DFT results

wurtzite BP was studied in LDA, where its entropy at 298.15 K equals 19.720 J/(mol K). As measured, BP (cubic, F-43m) has a standard entropy of 6.4 cal/(mol K) (298 K).
Within PBEsol, harmonic, Ga₂Ca in P6₃/mmc, #194 is found to have a ratio of the lowest phonon gap's upper edge to its lower (1 if there is no gap) by PBEsol of 1, a zero-point energy by PBEsol of 29.0 meV per atom, a vibrational entropy at 298 K by PBEsol of 103.8 J/(mol K) and a harmonic heat capacity at 298 K by PBEsol of 71.1 J/(mol K).
PtHfSi in F-43m, #216 was studied in PBEsol, where its lowest optical phonon at the zone centre (negative if imaginary) equals 183.9 cm⁻¹, its mean electronic relative permittivity equals 15.31, its mean linear thermal expansion coefficient at 300 K equals 6.158 10⁻⁶/K, its mean Grüneisen parameter at 300 K equals 1.554, its heat capacity at constant pressure at 300 K equals 69.87 J/(mol K) and its entropy at 298.15 K equals 94.59 J/(mol K).
Within PET-OMAD-S (machine-learned potential), Nb (P = 8 GPa) is found to have a mean linear thermal expansion coefficient at 300 K of 8.454 10⁻⁶/K, a mean Grüneisen parameter at 300 K of 1.883, a heat capacity at constant pressure at 300 K of 24.17 J/(mol K) and an entropy at 298.15 K of 35.23 J/(mol K). Experimentally, Nb (Im-3m) at ambient pressure has a Grüneisen parameter of 1.7, a heat capacity of 24.5 J/(mol K) (298 K) and a standard entropy of 36.4 J/(mol K) (298.15 K, evaluated compilation). Experimentally, Nb (bcc, Im-3m) at ambient pressure has a linear thermal expansion coefficient of 7.1 10⁻⁶/K (291 to 373 K, 99.92% pure).
Hf2TcIr in Fm-3m was studied in r²SCAN, harmonic, where its ratio of the lowest phonon gap's upper edge to its lower (1 if there is no gap) by r2SCAN equals 1, its zero-point energy by r2SCAN equals 28.3 meV per atom and its vibrational entropy at 298 K by r2SCAN equals 137.6 J/(mol K).
Within r²SCAN+rVV10, harmonic, at constant volume, RbKI₂O₆ in R3, #146 is found to have a harmonic heat capacity at 298 K by r2SCAN of 203 J/(mol K).
Within PET-OMAD-S (machine-learned potential), Ga₂RuLi in Fm-3m, #225 is found to have a lowest optical phonon at the zone centre (negative if imaginary) of 166.6 cm⁻¹, a mean linear thermal expansion coefficient at 300 K of 14.83 10⁻⁶/K, a mean Grüneisen parameter at 300 K of 1.871, a heat capacity at constant pressure at 300 K of 92.72 J/(mol K) and an entropy at 298.15 K of 125.60 J/(mol K).
Within PET-MAD, harmonic, on a structure that the potential relaxed and DFT didn't, AgBiS2 in C2 is found to have a ratio of the lowest phonon gap's upper edge to its lower (1 if there is no gap) by a learned potential of 1, a zero-point energy by a learned potential of 24.3 meV per atom and a vibrational entropy at 298 K by a learned potential of 170.0 J/(mol K). Experiment gives AgBiS2 (phase not stated) a standard entropy of 166.3 J/(mol K) (298 K, EMF).
Within PBEsol, K₃CsCl₄ in Pm-3m, #221 is found to have a mean electronic relative permittivity of 2.407, a mean linear thermal expansion coefficient at 300 K of 40.92 10⁻⁶/K, a mean Grüneisen parameter at 300 K of 1.753, a heat capacity at constant pressure at 300 K of 208.16 J/(mol K), an entropy at 298.15 K of 371.60 J/(mol K) and a long-wavelength refractive index (mean over directions) of 1.552.
Within PET-MAD, harmonic (on a structure that the potential relaxed and DFT didn't), AuAgBr₄ in I4/mcm, #140 (element: Ag) is found to have a ratio of the lowest phonon gap's upper edge to its lower (1 if there is no gap) by a learned potential of 1.51, a zero-point energy by a learned potential of 18.1 meV per atom, a vibrational entropy at 298 K by a learned potential of 296.4 J/(mol K), a harmonic heat capacity at 298 K by a learned potential of 145.8 J/(mol K) and a mean frequency of Ag's vibrations by a learned potential of 47 cm⁻¹.
L12 PdCu3 in Pm-3m was studied in PBEsol, where its lowest optical phonon at the zone centre (negative if imaginary) equals 154.3 cm⁻¹, its mean linear thermal expansion coefficient at 300 K equals 12.70 10⁻⁶/K, its mean Grüneisen parameter at 300 K equals 2.074, its heat capacity at constant pressure at 300 K equals 97.44 J/(mol K) and its entropy at 298.15 K equals 130.80 J/(mol K).
Within r²SCAN with the coupling to phonons, YC₂ in C2/m, #12 is found to have a Sommerfeld coefficient γ in r2SCAN of 0.71 mJ/(mol K²). As measured, YC2 (I4/mmm) has a Sommerfeld coefficient of 2.79 mJ/(mol K²) (by heat capacity).
Within self-consistent phonons (a learned potential corrected by r²SCAN+rVV10, on DFT's structure as the potential relaxed it when warm), SnSi₄ in Pnma, #62 (temperature: 300) is found to have a vibrational entropy at 300 K by SCPH in a potential corrected to r2SCAN of 118.0 J/(mol K) and a temperature from which it is stable by SCPH in a potential corrected to r2SCAN of 0.0 K.
Within PBEsol with the coupling to phonons, Bi₂Pd in I4/mmm, #139 is found to have a Sommerfeld coefficient γ of 5.56 mJ/(mol K²). Experiment gives Bi2Pd (I4/mmm) a Sommerfeld coefficient of 7.56 mJ/(mol K²) (β, single crystal, specific heat).
GaIn₂N₃ in I-4m2, #119 was studied in PBEsol, where its lowest optical phonon at the zone centre (negative if imaginary) equals 101.6 cm⁻¹, its mean linear thermal expansion coefficient at 300 K equals 4.098 10⁻⁶/K, its mean Grüneisen parameter at 300 K equals 0.809, its heat capacity at constant pressure at 300 K equals 115.02 J/(mol K) and its entropy at 298.15 K equals 125.34 J/(mol K).
Within PET-OMAD-S (machine-learned potential), Al₄As₃P in P-43m, #215 is found to have a mean linear thermal expansion coefficient at 300 K of 3.603 10⁻⁶/K, a mean Grüneisen parameter at 300 K of 0.472, a heat capacity at constant pressure at 300 K of 174.80 J/(mol K) and an entropy at 298.15 K of 212.40 J/(mol K).
KF in Fm-3m, #225 was studied in PBE, where its mean linear thermal expansion coefficient at 300 K equals 36.33 10⁻⁶/K, its mean Grüneisen parameter at 300 K equals 1.628, its heat capacity at constant pressure at 300 K equals 50.02 J/(mol K) and its entropy at 298.15 K equals 69.04 J/(mol K). Measurements on it find a linear thermal expansion coefficient of 31.4 10⁻⁶/K (300 K), a Grüneisen parameter of 1.45 (298.15 K, thermodynamic), a heat capacity of 49 J/(mol K) (300 K) and a standard entropy of 66.6 J/(mol K) (298.15 K, evaluated compilation).
Within PBEsol, quasi-harmonic to first order, at constant pressure, with the electrons' part, if any, LuIrBe in P63/mmc is found to have a heat capacity at constant pressure at 300 K by PBEsol of 67.5 J/(mol K).
Within a learned potential, harmonic, on a structure that the potential relaxed and DFT didn't, Rh₁₂W₃Te in P-6m2, #187 (element: Te) is found to have a ratio of the lowest phonon gap's upper edge to its lower (1 if there is no gap) by a learned potential of 1, a zero-point energy by a learned potential of 31.2 meV per atom, a vibrational entropy at 298 K by a learned potential of 515 J/(mol K), a mean frequency of Te's vibrations by a learned potential of 128 cm⁻¹ and a root-mean-square displacement of Te along one axis at 298 K by a learned potential of 0.067 Å.
Within PBEsol, AlAg in P-3m1, #164 is found to have a lowest optical phonon at the zone centre (negative if imaginary) of 57.29 cm⁻¹, a mean linear thermal expansion coefficient at 300 K of 18.70 10⁻⁶/K, a thermal expansion coefficient across the c axis at 300 K of 19.68 10⁻⁶/K, a thermal expansion coefficient along the c axis at 300 K of 16.74 10⁻⁶/K, a mean Grüneisen parameter at 300 K of 2.335 and a heat capacity at constant pressure at 300 K of 49.36 J/(mol K).
hexagonal close-packed Zr was studied in PBE, where its lowest optical phonon at the zone centre (negative if imaginary) equals 74.85 cm⁻¹, its mean linear thermal expansion coefficient at 300 K equals 6.504 10⁻⁶/K, its mean Grüneisen parameter at 300 K equals 1.031, its heat capacity at constant pressure at 300 K equals 25.09 J/(mol K) and its entropy at 298.15 K equals 41.05 J/(mol K). Experimentally, it has a linear thermal expansion coefficient of 5.85 10⁻⁶/K (hcp, 293 K), a Grüneisen parameter of 0.83, a heat capacity of 25.4 J/(mol K) (α (hexagonal)) and a standard entropy of 38.9 J/(mol K) (hcp, 298 K).
antifluorite Na₂Te was studied in PET-OMAD-S (machine-learned potential), where its mean linear thermal expansion coefficient at 300 K equals 34.69 10⁻⁶/K, its mean Grüneisen parameter at 300 K equals 1.556, its heat capacity at constant pressure at 300 K equals 76.23 J/(mol K) and its entropy at 298.15 K equals 127.65 J/(mol K). Experiment gives it a heat capacity of 77.3 J/(mol K) (C1 type, 298.15 K).
TaCa₂O₆H₃ in P6₃cm, #185 was studied in a learned potential, harmonic, on a structure that the potential relaxed and DFT didn't, where its ratio of the lowest phonon gap's upper edge to its lower (1 if there is no gap) by a learned potential equals 1.11, its zero-point energy by a learned potential equals 128.7 meV per atom and its vibrational entropy at 298 K by a learned potential equals 181 J/(mol K).
FeSi-type RuSi was studied in PBEsol, where its lowest optical phonon at the zone centre (negative if imaginary) equals 162.7 cm⁻¹, its mean linear thermal expansion coefficient at 300 K equals 5.633 10⁻⁶/K, its mean Grüneisen parameter at 300 K equals 1.416, its heat capacity at constant pressure at 300 K equals 43.18 J/(mol K) and its entropy at 298.15 K equals 44.80 J/(mol K).
rock-salt PbSe in Fm-3m was studied in PET-OMAD-S (machine-learned potential), where its mean linear thermal expansion coefficient at 300 K equals 22.01 10⁻⁶/K, its mean Grüneisen parameter at 300 K equals 2.192, its heat capacity at constant pressure at 300 K equals 51.36 J/(mol K) and its entropy at 298.15 K equals 105.34 J/(mol K). When PbSe (Fm-3m) is measured, the linear thermal expansion coefficient is 19.5 10⁻⁶/K (298 K), the Grüneisen parameter is 2 (powder, 298 K, thermodynamic), the heat capacity is 50.2 J/(mol K) (cubic, 298 K) and the standard entropy is 103 J/(mol K) (cubic).
cubic Li₂S (P = 20 GPa) was studied in PBEsol, where its lowest optical phonon at the zone centre (negative if imaginary) equals 518.1 cm⁻¹, its mean linear thermal expansion coefficient at 300 K equals 6.815 10⁻⁶/K, its mean Grüneisen parameter at 300 K equals 0.882, its heat capacity at constant pressure at 300 K equals 53.28 J/(mol K) and its entropy at 298.15 K equals 42.48 J/(mol K). In experiments on Li2S (C1, Fm-3m) at ambient pressure, the standard entropy is 62.76 J/(mol K) (298.15 K).
NaLaS2 in I41/amd was studied in r²SCAN, quasi-harmonic to first order, at constant pressure, with the electrons' part, if any, where its heat capacity at constant pressure at 300 K by r2SCAN equals 96.8 J/(mol K).
Ga₅Ni in I4/mcm, #140 was studied in r²SCAN, quasi-harmonic to first order, at constant pressure, with the electrons' part, if any, where its heat capacity at constant pressure at 300 K by r2SCAN equals 149.4 J/(mol K).
Ga₂K₂As₂O₇ in P-3m1, #164 was studied in a learned potential, harmonic, at constant volume, on a structure that the potential relaxed and DFT didn't, where its harmonic heat capacity at 298 K by a learned potential equals 252 J/(mol K).
Al₂NaKTe₄ in I422, #97 (temperature: 300) was studied in PET-OMAD, anharmonic (SCPH), at 300 K, on a structure that the potential relaxed and DFT didn't, where its volume at 300 K by SCPH in a learned potential equals 30.36 Å³ per atom and its vibrational entropy at 300 K by SCPH in a learned potential equals 333.6 J/(mol K).
CdZnS2 in P3m1 was studied in PET-OMAD-S (machine-learned potential), where its lowest optical phonon at the zone centre (negative if imaginary) equals 53.51 cm⁻¹, its mean linear thermal expansion coefficient at 300 K equals 5.454 10⁻⁶/K, its thermal expansion coefficient across the c axis at 300 K equals 5.668 10⁻⁶/K, its thermal expansion coefficient along the c axis at 300 K equals 5.027 10⁻⁶/K, its mean Grüneisen parameter at 300 K equals 0.618 and its heat capacity at constant pressure at 300 K equals 91.88 J/(mol K).
Ca₃B₃AsH₁₂ in P-43m, #215 was studied in a learned potential, harmonic, on a structure that the potential relaxed and DFT didn't, where its ratio of the lowest phonon gap's upper edge to its lower (1 if there is no gap) by a learned potential equals 1.04, its zero-point energy by a learned potential equals 180.3 meV per atom and its vibrational entropy at 298 K by a learned potential equals 251 J/(mol K).